SrHg(111) on top of Sb2Te(0001) | r2SCAN+rVV10 | W_sep: 1.71 J m-2 | minimum interfacial distance: 2.92 Å | contact potential Vc: -1.83 eV
SrPd3Ag2 (#191) | r2SCAN meta-GGA | spectral reflectance R(λ) at 450 nm: 54 % | spectral reflectance R(λ) at 550 nm: 55 % | spectral reflectance R(λ) at 633 nm: 58 % | spectral reflectance R(λ) at 650 nm: 59 %
half-Heusler TaRuSb | r2SCAN + SOC (remark: The undoped crystal's own electrons and holes change the coefficient by 10 μV/K or more up to 10¹⁹ per cm³ at 900 K, and the second set's often at heavier doping and lower temperature too. Those values hang on the gap, and on giving electrons and holes the same relaxation time. HSE06 gives these bands a gap of 1.27 eV) | intrinsic S at T = 600 K (DOS scattering model): -632 uV/K | intrinsic S at T = 900 K (DOS scattering model): -441 uV/K
InSb(111)B on top of hexagonal MoTe2(0001), coincidence cell 2 | r2SCAN+rVV10 | W_sep: 0.300 J m-2 | minimum interfacial distance: 3.30 Å | interface dipole: 0.209 eV
La2RhAu3 (#25) | r2SCAN meta-GGA | number of electrons in occupied 5d states per La atom: 2.1 | centre of gravity of the occupied La 5d states with respect to the Fermi energy: -2.79 eV | number of electrons in occupied 4f states per La atom: 0.2 | centre of gravity of the occupied La 4f states with respect to the Fermi energy: -2.32 eV | number of electrons in occupied 4d states per Rh atom: 8.4 | centre of gravity of the occupied Rh 4d states with respect to the Fermi energy: -2.00 eV
Rb6AuBr2Cl3 (#12) | r2SCAN + SOC | spin-splitting energy ΔE (VB): 0.00 meV | valence-band spin-splitting coefficient α: 0.00 eV Å | conduction-band spin splitting: 0.00 meV | conduction-band spin-splitting coefficient α: 0.00 eV Å
Gd4Mo4O11 (#55) | r2SCAN+U | number of electrons in occupied 2p states per O atom: 4.9 | O 2p-band center vs. VBM (occupied states): -3.64 eV
FeVMoO7 (P-1) | r2SCAN+U (remark: without LO-TO splitting) | top zone-centre optical mode: 1003 cm^-1; vs experimental value: highest zone-centre phonon 979 cm⁻¹ (powder, FT-Raman spectroscopy)